{"formula": "CrCl3·6H2O", "sg": "C2/c", "xc": "r2SCAN+U+rVV10", "stiffness coefficient c11 [GPa]": 40.6, "stiffness coefficient c12 [GPa]": 21.4, "stiffness coefficient c13 [GPa]": 19.9, "stiffness coefficient c22 [GPa]": 25.3, "stiffness coefficient c23 [GPa]": 13.6, "stiffness coefficient c33 [GPa]": 41.3}
{"formula": "Ba2In2O5(100)/Ba2SnO4(001) junction", "xc": "r2SCAN+rVV10", "minimum interfacial distance [Å]": 2.13}
{"formula": "Ti4Ge3Si", "sg": "P21/m", "case": "Zn in an interstitial position", "xc": "r2SCAN", "E_bind (single Zn interstitial) [eV]": -3.07, "insertion voltage V_ins (one Zn atom added) [V]": -1.54, "lattice volume expansion due to a single zinc interstitial [Å³]": 17.9, "change in total magnetic moment of the cell on adding one Zn atom [μB]": 0.00}
{"formula": "NaBaPdH3", "sg": "P63/mmc", "case": "(10-11) face, top layer half a plane of Na, then BaH", "xc": "r2SCAN", "theoretical surface band gap [eV]": 1.52}
{"formula": "ScAu2Zn", "sg": "Fm-3m", "xc": "r2SCAN", "density of states at the Fermi energy including spin-orbit interaction [per eV per atom]": 0.43}
{"formula": "GaAl3BP5", "sg": "R3m", "case": "biaxial ε_∥ = -0.5%, (10-10) plane", "xc": "PET-MAD-S 1.6 (machine-learned potential)", "volume per atom [Å³ per atom]": 18.6}
{"formula": "MgZn2-type YbCd2", "xc": "r2SCAN", "enthalpy of formation [eV/atom]": -0.36}
{"formula": "Sc3IrC4", "sg": "Immm", "xc": "r2SCAN", "theoretical E_g^SOC [eV]": 0.00}
{"formula": "Gd4C2Br3", "sg": "Pnma", "xc": "r2SCAN", "volume per atom [Å³ per atom]": 23.3, "measured": "volume 22.88 Å³/atom (diffraction)"}
{"formula": "Mg2InTaO6", "sg": "R3", "xc": "r2SCAN", "In 5s electron count per atom (filled states)": 0.5, "band center ε_5s − E_VBM of occupied In states [eV]": -4.90, "In 5p electron count per atom (filled states)": 0.7, "band center ε_5p − E_VBM of occupied In states [eV]": -3.24, "Ta 5d electron count per atom (filled states)": 2.3, "band center ε_5d − E_VBM of occupied Ta states [eV]": -3.47}
{"formula": "spinel CoCr2O4", "sg": "Fd-3m", "xc": "PBEsol+U", "wavenumber of the most intense infrared band [cm^-1]": 481, "I_IR of the strongest band [km/mol]": 3499, "sum of IR intensities [km/mol]": 4819, "maximum polar-mode LO frequency ω_LO [cm^-1]": 672}
{"formula": "indium-gallium-zinc-oxygen glass (14.3 at.% In, 14.3 at.% Ga, 14.3 at.% Zn and 57.1 at.% O)", "case": "Mn_Ga", "xc": "HSE06", "remark": "this method missed its lab check; a learned potential made the glass", "1σ site-to-site variation in the vertical trap level above E_V, charge state change +1 to 0 [eV]": 0.21, "1σ site-to-site variation in the vertical trap level above E_V, charge state change 0 to +1 [eV]": 0.14, "1σ site-to-site variation in the vertical trap level above E_V, charge state change -1 to 0 [eV]": 0.48}
{"formula": "CsMg4Pb2", "sg": "R-3m", "xc": "r2SCAN", "enthalpy of formation [eV/atom]": -0.19}
{"formula": "ZrVMo2N4", "sg": "P2/m", "case": "P2/m order with 44% unlike pairs", "xc": "r2SCAN+rVV10", "density of states within about 0.4 eV of the Fermi energy [states/eV per atom]": 0.457}
{"formula": "CaSi2B2O8", "sg": "P-1", "case": "at 600 K", "xc": "r2SCAN", "lattice thermal conductivity along the a axis [W/mK]": 3.1, "κ_lat (b axis) [W/mK]": 2.9, "κ_L,c [W/mK]": 3.0}
{"formula": "Ba14Ir3Au6", "sg": "P3m1", "xc": "r2SCAN", "Ba 5d projected DOS at the Fermi level (states/eV per Ba atom)": 0.63, "Ir 5d projected DOS at the Fermi level (states/eV per Ir atom)": 0.15, "Au 5d projected DOS at the Fermi level (states/eV per Au atom)": 0.024}
{"formula": "C11H13N2O5PZn", "sg": "P21", "xc": "r2SCAN+rVV10", "stiffness coefficient c46 [GPa]": -2.3}
{"formula": "MoS", "sg": "C2/m", "xc": "r2SCAN+rVV10", "mass density [g/cm3]": 6.06, "signed distance to the hull of all other phases (positive above) [meV/atom]": 67, "cohesive energy per atom [eV/atom]": 5.22, "DOS at E_F [per eV per atom]": 0.21}
{"formula": "ScAl3(100)/Mg2Sn(111) interface", "xc": "r2SCAN+rVV10 with HSE06 band edges", "remark": "this method failed a lab check: a barrier's change between two metals on one substrate", "Φ_Bn [eV]": 0.04, "Φ_Bp [eV]": 0.00}
{"formula": "C6H3Cl2NO2", "sg": "P21/m", "xc": "HSE06+D3(BJ)", "volume per atom [Å³ per atom]": 12.9, "measured": "volume 13.26 Å³/atom (293 K, diffraction)"}
{"formula": "Ag2BeSiTe4", "sg": "I-4", "xc": "r2SCAN+rVV10", "mass density [g/cm3]": 5.74, "signed distance to the hull of all other phases (positive above) [meV/atom]": 4, "cohesive energy per atom [eV/atom]": 3.31}
{"formula": "Sc4Sb3Se", "sg": "Cmmm", "case": "(110) face, top layer half a plane of SbSe, then 2 Sc", "xc": "r2SCAN", "isotropic surface stress f (tensile positive) [N/m]": -0.5}
{"formula": "FeAlGe", "sg": "I4mm", "xc": "r2SCAN", "volume per atom [Å³ per atom]": 13.1}
{"formula": "TaMoCr2C2", "sg": "Pm", "xc": "SevenNet-l3i5 (machine-learned potential)", "enthalpy of formation [eV/atom]": -0.21}
{"formula": "a-As17Sb13Se70", "xc": "r2SCAN+rVV10", "remark": "a learned potential made the glass", "static dielectric constant ε_0": 17.0}
{"formula": "RbAcNb2O7", "sg": "P4/mmm", "xc": "r2SCAN shifted to the HSE06 gap", "photon energy at which the direct absorption coefficient reaches 1 μm⁻¹ [eV]": 4.36, "theoretical absorption threshold measured from the band-gap energy [eV]": 1.26, "photon energy at which the direct absorption coefficient reaches 10 μm⁻¹ [eV]": 5.13, "direct-transition absorption coefficient α(589 nm) [per μm]": 0.00, "ideal PCE at 0.5 μm absorber thickness (direct transitions only) [%]": 0.4}
{"formula": "Mn(SO4)Cl", "sg": "C2/c", "xc": "r2SCAN+U", "Curie–Weiss temperature [K]": 20}
{"formula": "Sr3CaV4O12", "sg": "P2/m", "xc": "r2SCAN+U", "enthalpy of formation [eV/atom]": -2.94}
{"formula": "LiSrTlCl6", "sg": "P312", "xc": "PBEsol", "volume per atom [Å³ per atom]": 26.3}
{"formula": "Cs2ZnOs(CN)6", "sg": "Fm-3m", "xc": "r2SCAN", "principal component of the electric field gradient at the cesium site [×10²¹ V/m²]": 0.00, "principal component of the electric field gradient at the zinc site [×10²¹ V/m²]": 0.00, "principal component of the electric field gradient at the osmium site [×10²¹ V/m²]": 0.00, "principal component of the electric field gradient at the carbon site [×10²¹ V/m²]": -5.90, "η_Q(C)": 0.00, "principal component of the electric field gradient at the nitrogen site [×10²¹ V/m²]": -5.67}
{"formula": "C7H11NO5", "sg": "P-1", "xc": "r2SCAN+rVV10 shifted to the HSE06 gap", "refractive index at 589 nm in a direction 7° from the a axis": 1.55, "refractive index n for 589 nm light polarised at 37° to the c axis": 1.79, "refractive index n at 51° from [010] (λ = 589 nm)": 1.87}
{"formula": "Sn2PbSi", "sg": "P3m1", "xc": "HSE06", "density of states within about 0.2 eV of the Fermi energy [states/eV per atom]": 0.098}